Calculations on Fe5Ni4 (I4/mmm) with r²SCAN yield a formation energy per atom of -0.05 eV atom⁻¹. Calculations on YTlGeI6 (P312) with r²SCAN+SOC yield a formation energy per atom of -1.12 eV atom⁻¹. With r²SCAN-L, we obtain for VCl3 (R-3) a formation energy per atom of -1.54 eV atom⁻¹. Experimentally, it has a formation enthalpy of -580.8 kJ/mol (298 K, standard value quoted from the CRC Handbook). Calculations on SrMgSbI (P3m1) with r²SCAN yield a formation energy per atom of -1.24 eV atom⁻¹. Calculations on LiYS2 (I41/amd) with LAK (remark: doubtful: it includes the strain energy of another functional's geometry) yield a formation energy per atom of -2.14 eV atom⁻¹. Calculations on CuSc2B4O10 (P21/c) with r²SCAN yield a formation energy per atom of -2.77 eV atom⁻¹. Calculations on a randomly substituted solid solution of Pd0.375Cd0.625Se (P63mc) with r²SCAN+rVV10 (remark: The cell didn't keep the structure that is given, since its atoms moved up to 1.2 Å from their sites, the atoms of one kind of site moved 0.47 Å together and it was strained by 12%, so its values are those of a distorted form) yield a formation energy per atom of -0.42 eV atom⁻¹. Calculations on CsHf2Cl9 (P2/c) with r²SCAN+rVV10 yield a formation energy per atom of -2.26 eV atom⁻¹. Calculations on Sc6CoNi2 (Immm) with r²SCAN yield a formation energy per atom of -0.26 eV atom⁻¹. Calculations on C12H10O4PbS2 (C2/c) with r²SCAN+rVV10 yield a formation energy per atom of -0.24 eV atom⁻¹. Calculations on CuHgF4 (I4/mcm) with r²SCAN yield a formation energy per atom of -1.73 eV atom⁻¹. With LDA, we obtain for PbMgSnTe3 (Imm2) (remark: doubtful: it includes the strain energy of another functional's geometry) a formation energy per atom of -0.47 eV atom⁻¹. Calculations on LaRhPt (Imma) with r²SCAN yield a formation energy per atom of -0.97 eV atom⁻¹. With r²SCAN+U, we obtain for FeIrO4 (P2/c) a formation energy per atom of -1.19 eV atom⁻¹. With r²SCAN, we obtain for Ce2RhSi3 (P6/mmm) a formation energy per atom of -0.96 eV atom⁻¹. With r²SCAN, we obtain for LaCu3In2 (Cmmm) a formation energy per atom of -0.31 eV atom⁻¹.